DFT-r2SCAN run on (211) body-centered cubic molybdenum surface finished: work function Φ = 4.09 eV [experimental value: work function 4.36 eV ((211) face)]
DFT-r2SCAN run on (111) cubic Ti3Sb surface finished: work function Φ = 3.61 eV
WC run on (110) La2PtAs surface (Cmcm, No. 63), 8.1 Å thick finished: work function Φ = 1.76 eV
MGGAC run on (110) Heusler MgNi2In surface, 4.3 Å thick finished: work function Φ = 3.89 eV